Computed values

According to DFT (PBEsol), Sc2B [#166] (wavelength: 633, thickness: 10) has a minimum plasma frequency over polarization directions of 1.69 eV, a ratio of the second-largest to the largest principal plasma energy of 1, a reflectivity R(λ = 633 nm) of 66 %, a plasmonic FOM (−Re ε/Im ε) at 633 nm of 0.82, a lightness in CIE L*a*b* colour space of 79 and an a* (redness/greenness) of 4.

At the MACE-MPA-0 (machine-learned potential) level, NbPt [#194] shows a formation energy per atom of -0.09 eV per atom.

At the DFT (r2SCAN) level, VGeSi [#129] shows a formation energy per atom of -0.22 eV per atom.

According to DFT (r2SCAN), MoAs4 [#15] has a calculated Eg of 0.00 eV.

At the DFT (r2SCAN) level, LiNiZn [#65] shows a crystallographic density Dx of 6.03 g/cm³, an energy relative to the most stable decomposition products of 41 meV atom⁻¹, an E_coh of 2.71 eV per atom and a D(EF) of 0.29 per eV per atom.

At the r2SCAN+rVV10 level, BaYCuS3 [#63] shows a net magnetic moment μ of 0.00 μB/atom.

In experiments on B2O3 (amorphous), the density is 1.83 g/cm³ (vitreous, approximate). In experiments on B2O3 (phase not stated), the cohesive energy is 3145.7 kJ/mol (298.15 K, enthalpy of atomisation at 298 K). According to DFT (r2SCAN), B2O3 [#43] has a crystallographic density Dx of 2.15 g/cm³, an energy relative to the most stable decomposition products of 37 meV atom⁻¹ and an E_coh of 6.65 eV per atom.

According to DFT (r2SCAN), Mg2TaN3 [#36] (remark: without LO-TO splitting) has a maximum zone-center phonon frequency (no LO-TO splitting) of 861 cm⁻¹.

At the DFT (PBE) level, RbLiTa2O6 [R3m] shows a hole conductivity effective mass (directional harmonic mean) of 1.613 m0.

At the hybrid DFT (HSE06) level, CsK2AsO4 [#121] shows a calculated Eg of 5.24 eV.

At the r2SCAN+U level, Zn2CrO4 [#122] shows a formation energy per atom of -1.77 eV per atom.

According to DFT (r2SCAN), L12 Pt3Sn [Pm-3m] has a density of states within about 0.2 eV of the Fermi energy of 0.278 states/eV per atom, a mean carrier speed at the Fermi energy of 3.259 10⁵ m/s, a direction-averaged Drude plasma frequency of 2.365 eV and a product of resistivity and electron mean free path, averaged over directions of 31.45 10⁻¹⁶ Ω m².

Measurements on unstrained YB2 (AlB2 type, P6/mmm) find a density of 5.07 g/cm³ (calculated from lattice constants, X-ray density). Measurements on unstrained YB2 (hexagonal, P6/mmm) find a = 3.298, c = 3.843 Å. At the DFT (PBEsol) level, AlB2-type YB2 ([11-20] axis strained uniaxially by +1%) shows a lattice parameter a of 3.280 Å, a c-axis lattice parameter of 3.815 Å, a crystallographic density Dx of 5.137 g/cm³, an avg. NN distance rNN of 2.150 Å, a d_min(B–first shell) of 1.882 Å and a maximum distance from B to its first-shell neighbors of 1.907 Å.

In the lab, TiPd3 (Pm-3m) shows a volume of 13.94 Å³/atom (diffraction). According to DFT (PBEsol), L12 TiPd3 [Pm-3m] has a V/N of 14.5 Å3/atom.

At the an optimally tuned hybrid with spin-orbit coupling level, SnIBr [#62] shows a calculated Eg of 3.25 eV.

According to DFT (r2SCAN), HfNi2Zn [Fm-3m] has a bulk modulus K of 170 GPa.

According to DFT (r2SCAN), Y3Al [#221] has a max. atomic moment of 0.33 Bohr magnetons, a volume magnetization μ0M of 0.15 T and an absolute spin polarisation at the Fermi level of 35 %.

According to DFT (r2SCAN), LiV2ReO9 [#85] has a net magnetic moment μ of 0.00 μB/atom.

At the r2SCAN+D4 level, (Cl2O)2(Br2) [C2/m] shows a calculated Eg of 1.65 eV.

In experiments on Pd (Fm-3m), the longitudinal speed of sound is 4.68 km/s, the transverse speed of sound is 1900 m/s (fcc) and the Debye temperature is 274 K (fcc). At the DFT (PBEsol) level, Pd [Fm-3m] shows a longitudinal sound speed in the polycrystalline material of 4.741 km/s, a speed of sound (shear waves, polycrystal) of 2.053 km/s and a Debye temperature ΘD from the average sound velocity of 283.0 K.

At the rVV10 level, RuVN2 [#187] shows a formation energy per atom of -0.18 eV per atom.

Experiment gives BaF2 (Fm-3m) at ambient pressure a thermal conductivity of 11.7 W/(m K). According to DFT (PBEsol), cubic BaF2 [#225] (7.5 GPa) has a min. optical phonon freq. at Γ (imag. as negative) of 234.6 cm⁻¹, an average lattice thermal conductivity at 300 K of 20.88 W/mK and a mean κ_lat of the monoisotopic crystal at T = 300 K of 21.04 W/mK.

At the hybrid DFT (HSE06) level, La2LuCl9 [#176] shows a V/N of 25.8 Å3/atom.

According to DFT (r2SCAN), CeRuB4 [#65] has a crystallographic density Dx of 7.49 g/cm³, an energy relative to the most stable decomposition products of -4 meV atom⁻¹, an E_coh of 6.47 eV per atom and a D(EF) of 0.44 per eV per atom.

When unstrained MgO (Fm-3m) is measured, the Poisson's ratio is 0.185 (isotropic average of measured elastic constants). When unstrained MgO (cubic, Fm-3m) is measured, the Young's modulus is 320 GPa. When unstrained MgO (periclase, Fm-3m) is measured, the shear modulus is 130.8 GPa (single crystal, 298 K, Hill average from single-crystal moduli). At the DFT (PBEsol) level, MgO (+1.5% shear deformation between [110] and [001]) shows a Hill-averaged shear modulus GH of 124.8 GPa, an E_VRH of 296.2 GPa, an energy difference ΔE with respect to the unstrained lattice of 0.943 meV atom⁻¹, a τ of 2.163 GPa and a ν_VRH of 0.187.

According to optB88-vdW, K2MgI4 [#139] has a hole conductivity effective mass (directional harmonic mean) of 1.171 m0, a second-order elastic constant C11 of 36.79 GPa, a second-order elastic constant C12 of 8.90 GPa, a second-order elastic constant C13 of 12.57 GPa and a second-order elastic constant C33 of 35.51 GPa.

According to DFT (r2SCAN), HfNbPt2 [#38] has a crystallographic density Dx of 15.33 g/cm³, an energy relative to the most stable decomposition products of 111 meV atom⁻¹, an E_coh of 6.89 eV per atom and a D(EF) of 0.43 per eV per atom.

At the DFT (PBEsol) level, MgGeN2 [#156] (biaxial ε∥ = +0.8%, (0001) plane) shows a min. optical phonon freq. at Γ (imag. as negative) of 156.7 cm⁻¹, an average lattice thermal conductivity at 300 K of 50.17 W/mK, a lattice thermal conductivity perpendicular to the c axis at 300 K of 56.85 W/mK and a mean κ_lat of the monoisotopic crystal at T = 300 K of 55.48 W/mK.

Experiment gives AgVO3 (orthorhombic) a density of 5200 kg/m³. According to r2SCAN+rVV10, alpha-AgVO3 has a crystallographic density Dx of 4.68 g/cm³, an energy relative to the most stable decomposition products of 89 meV atom⁻¹ and an E_coh of 5.12 eV per atom.

At the GW (G0W0 from PBE) level, GaAl3Sb4 [#115] shows a calculated Eg of 1.32 eV.

At the hybrid DFT (HSE06) level, chalcopyrite AgInTe2 shows a net magnetic moment μ of 0.00 μB/atom.

According to PET-OMat-S+D3(BJ) (machine-learned potential), ScYN2 [R3m] has a V/N of 16.1 Å3/atom.